Simulation summary

InGaS3 (#36); SG4; computed bandgap: 1.8 eV [measured: InGaS3 (P61): band gap = 2.73 eV (imaging spectroscopic ellipsometry)]
Sr3Se2S (#164), conduction-band electrons; r2SCAN + SOC; peak τ-scaled power factor σS²/τ at room temperature: 10 ×10¹⁰ W/(m K² s); peak τ-scaled power factor σS²/τ at 600 K: 29 ×10¹⁰ W/(m K² s); peak τ-scaled power factor σS²/τ at 900 K: 52 ×10¹⁰ W/(m K² s)
BaZnSn2F8 (#2), conduction-band electrons; r2SCAN + SOC; maximum power factor divided by relaxation time at room temperature with a Seebeck coefficient magnitude of at least 100 μV/K: 13 ×10¹⁰ W/(m K² s)
anti-Ruddlesden–Popper Ba4As2O (#139), holes; r2SCAN + SOC (remark: The undoped crystal's own electrons and holes change the coefficient by 10 μV/K or more up to 10¹⁸ per cm³ at 900 K, and the second set's often at heavier doping and lower temperature too. Those values hang on the gap, and on giving electrons and holes the same relaxation time. r2SCAN usually makes a gap too narrow. HSE06 gives these bands a gap of 1.13 eV); S at carrier concentration 1e+18 cm⁻³ and T = 300 K: 401 uV/K; S at carrier concentration 1e+19 cm⁻³ and T = 300 K: 214 uV/K; S at carrier concentration 1e+20 cm⁻³ and T = 300 K: 92 uV/K; S at carrier concentration 1e+21 cm⁻³ and T = 300 K: 67 uV/K
CaIr2O6 (P-31m); r2SCAN + SOC; Ir orbital magnetic moment (spin quantization axis along [120]): 0.127 Bohr magnetons
Na2SnO3 (C2/c); r2SCAN shifted to the HSE06 gap; static refractive index n(0): 1.77; ion-clamped dielectric constant: 3.12; real part of the complex refractive index at 589 nm: 1.80; Δn(λ → ∞): 0.043; optical birefringence at 589 nm: 0.047; Abbe's number: 35
Sr4Pd3In (#25); r²SCAN; mean Sr Bader volume: 22.1 Å³; mean Pd Bader volume: 36.5 Å³; mean In Bader volume: 39.1 Å³
Sc2V2C3 (C2/m); r²SCAN; elastic stiffness C46: 1.6 GPa
Li2Mn3TeO8 (#15); r2SCAN+U; net spin moment: 0.0 μ_B/atom
Sr3Si4P6 (#11); r²SCAN; atomic volume: 23 Å³ per atom
zirconium silicate (#141), substitutional Y impurity at the Zr site complexed with a substitutional Y impurity at the Zr site; HSE; pairing energy ((Y_Zr-Y_Zr)[0] formed from Y_Zr[0] + Y_Zr[0], isolated defects minus complex): 0.36 eV; pairing energy ((Y_Zr-Y_Zr)[-] formed from Y_Zr[-] + Y_Zr[0], isolated defects minus complex): 0.13 eV; pairing energy ((Y_Zr-Y_Zr)[2-] formed from Y_Zr[-] + Y_Zr[-], isolated defects minus complex): -0.33 eV
Ag2CaO4 (I41/a); r²SCAN; lowest zone-centre optic mode frequency (negative when imaginary): 131.2 1/cm; orientation-averaged phonon thermal conductivity at room temperature: 11.57 W/m·K; in-plane (⊥ c) lattice thermal conductivity at room temperature: 11.16 W/m·K; lattice contribution to the c-axis thermal conductivity at room temperature: 12.40 W/m·K; isotropic average of the lattice thermal conductivity tensor at room temperature in the absence of isotopic disorder: 11.67 W/m·K
Nb2B3 (010) contact to SiO2 (110) [I-42d]; r2SCAN+rVV10 with HSE06 band edges (remark: this method failed a lab check: a barrier's change between two metals on one substrate); electron Schottky barrier: 3.21 eV; hole Schottky barrier: 4.62 eV
Sr2Y4Cu2Fe2O13 (C2/c); r2SCAN+U; abs(CQ) for Cu: 77.4 MHz; highest ν_NQR(Cu): 40.1 MHz; electric field gradient Vzz at Fe: -2.96 ×10²¹ V/m²; (Vxx − Vyy)/Vzz at the Fe site: 0.39
CsK2HgF6 (#14); r²SCAN; Hg-projected spin moment magnitude from a calculation with spin-orbit coupling: 0.34 Bohr magnetons
RbBiBeS3 (#11); r2SCAN+rVV10; hull distance: 70 meV/atom; cohesion energy: 3.71 eV/atom; theoretical density: 4.17 g cm⁻³; formation energy with SOC: -0.909 eV/atom
ordered Mg0.5Zn0.5Te (#122); r2SCAN+rVV10 and r2SCAN (remark: signs depend on the cell's orientation); e14 coefficient: 0.05 C m⁻²; e36 coefficient: 0.06 C m⁻²
Ba2MgPt3Sn4 (#115); r²SCAN; occupation n_5p per Sn atom: 3.1; EF-referenced center of mass of the occupied Sn 5p partial DOS: -2.65 eV
Rh4Zn3Ge (#139); r²SCAN; CIELAB lightness L*: 77; CIELAB a* (+ red, − green): -4; color parameter b*: 0.00; chroma (C*ab): 4
Yb contact to InGaAs2 (001); r2SCAN with HSE06 band edges (remark: this method failed a lab check: a barrier's change between two contacts on one III–V crystal; this method failed a lab check: a barrier's change between two nitrides or other such compounds on Si or Ge); electron Schottky barrier: -0.600 eV; hole Schottky barrier: 1.12 eV
ordered In2Te0.5S0.5 (#12); BLYP; atomic volume: 36 Å³ per atom
zirconium pyrophosphate (#58), substitutional N impurity at the O site, site 2c at 0 0.5 0; r2SCAN with HSE06 band edges (remark: The perfect crystal gains by a distortion that a defect or a carrier set off in another calculation, so it is probably unstable at 0 K, and these numbers are for the undistorted form); photoluminescence linewidth at room temperature for recombination of a conduction-band electron with the defect in charge state 0: 0.90 eV
LaIrGa4 (#63); r²SCAN; resistivity–mean free path product along the worst axis: 36.1 ×10⁻¹⁶ Ω m²
Ni2PtSn (Fm-3m); r²SCAN; occupation n_3d per Ni atom: 9.0; EF-referenced center of mass of the occupied Ni 3d partial DOS: -1.63 eV; occupation n_5d per Pt atom: 9.1; EF-referenced center of mass of the occupied Pt 5d partial DOS: -3.44 eV; occupation n_5s per Sn atom: 1.4; EF-referenced center of mass of the occupied Sn 5s partial DOS: -8.74 eV
SrHg7Zn8S16(01-1) surface (#1); r²SCAN (remark: perhaps lowered by a distortion); E_surf: 0.4 J/m²
Sr2PdTiO6 (P21/c); r²SCAN; electric field gradient Vzz at Sr: -2.65 ×10²¹ V/m²; (Vxx − Vyy)/Vzz at the Sr site: 0.40; abs(CQ) for Sr: 19.5 MHz; highest ν_NQR(Sr): 3.21 MHz; electric field gradient Vzz at Ti: 0.26 ×10²¹ V/m²; (Vxx − Vyy)/Vzz at the Ti site: 0.61
Y2AgZnAs2O2 (#115); r²SCAN; Drude plasma energy ħΩ_p: 3.17 eV; √⟨v_F²⟩: 6.13 ×10⁵ m/s; ρλ: 31.2 ×10⁻¹⁶ Ω m²; smallest principal plasma frequency: 0.50 eV; ωp,max: 3.87 eV; resistivity–mean free path product along the best axis: 21.0 ×10⁻¹⁶ Ω m²
Mg2TeO5 (#15), at 600 K; r²SCAN; upper cut-off frequency enclosing 50% of the integrated spectral thermal conductivity κ(ω): 83 1/cm; upper cut-off frequency enclosing 90% of the integrated spectral thermal conductivity κ(ω): 280 1/cm
Zn4Hg3S6Se (#160), at 1 GPa; GGA-PBEsol; lowest zone-centre optic mode frequency (negative when imaginary): 12.45 1/cm
ScHf3Ge4 (#6); r²SCAN (remark: metallic, and in good metals electrons carry most of the heat); B/G ratio: 2.04; longitudinal elastic wave velocity (vl): 4.58 km s⁻¹; shear-wave speed cs: 2.49 km s⁻¹; mean acoustic wave velocity: 2.78 km s⁻¹; Debye temperature: 314 K; minimum phonon thermal conductivity: 0.77 W/m·K
Hf2TeS6 (#12), H at an interstitial site, in the growth that favours it most; r2SCAN+rVV10 with HSE06 band edges; E_form at the VBM (q = +1): 0.02 eV; E_form at the VBM (q = 0): 1.67 eV; E_form at the VBM (q = -1): 2.62 eV
NiAs-type MoN (P63/mmc); HSE; electronic density of states near the Fermi level (within about 0.2 eV): 0.363 states/eV per atom; Fermi-surface average of vF: 8.944 10⁵ m/s